First-principles data

AgHfTeO₆ (space group C2/c) | HSE06 | highest Ag on-site moment magnitude within atom-centered spheres 0.55 μB
BaPd₂In (space group R3̄m) | r2SCAN | electric field gradient (EFG) Vzz at barium nuclei -13.6 ×10²¹ V/m² | quadrupole asymmetry parameter for barium 0.00 | size of the Ba NMR quadrupolar coupling CQ 77.6 MHz | highest NQR transition frequency for Ba 38.8 MHz | electric field gradient (EFG) Vzz at palladium nuclei 8.91 ×10²¹ V/m² | quadrupole asymmetry parameter for palladium 0.00
Al₂GeSe₄ (space group Cccm) | r2SCAN | formation energy relative to the convex hull 119 meV per atom | E_coh 3.69 eV atom⁻¹ | density ρ 4.34 g cm⁻³
Ba₃SnRuO₇ (space group I4mm) | PBEsol+DMFT at 600 K, paramagnetic | mass renormalisation factor within DMFT 3.29 | Sommerfeld constant per formula unit calculated within DMFT 32.0 mJ/(mol K²) | instantaneous on-site magnetic moment m_inst (DMFT) 1.929 μB | local magnetic moment at long times in dynamical mean-field theory 1.41 μB | Eg (DMFT, paramagnetic) 0.0 eV
FePtAl₂ (space group Fm3̄m) | r2SCAN | bulk modulus 156 GPa
K4SiO4 (space group P21/c) | r2SCAN | C44 5.5 GPa | C55 19.4 GPa | C66 8.7 GPa | C15 -2.1 GPa | C25 -0.3 GPa | C35 -1.2 GPa
Fe2Li6CuAg (space group Cm) | LDA (remark: doubtful: it includes the strain energy of another functional's geometry) | ΔEf 0.18 eV atom⁻¹
La₃Ni₂Si₇ (space group Cmmm) | r2SCAN | spectral width of the indefinite-permittivity range 0.00 eV | avg. Im ε_inter for λ from 800 to 2500 nm 38
Ti₂SnC MAX phase | r2SCAN | bulk modulus 144 GPa; vs experiment: bulk modulus = 152 GPa (211 MAX phase, hexagonal, powder, 300 K, high-pressure synchrotron XRD in DAC)
MnCo₂Zn (space group P4/mmm) | r2SCAN | Im ε_inter at ħω = 3 eV 21 | Im ε_inter at ħω = 5 eV 7.3
Cs₂NaVO₄ (space group P2₁/m), (010) surface, 9.2-Å-thick slab | vdW-DF-cx (remark: doubtful: it includes the strain energy of another functional's geometry) | E_surf 0.55 J m-2
ordered Hg₀.₅Cd₀.₂₅Zn₀.₂₅S (space group I4̄2m), hole transport | HSE06 + SOC | maximum power factor divided by relaxation time at 300 K with a Seebeck coefficient magnitude of at least 100 μV/K 12 ×10¹⁰ W/(m K² s)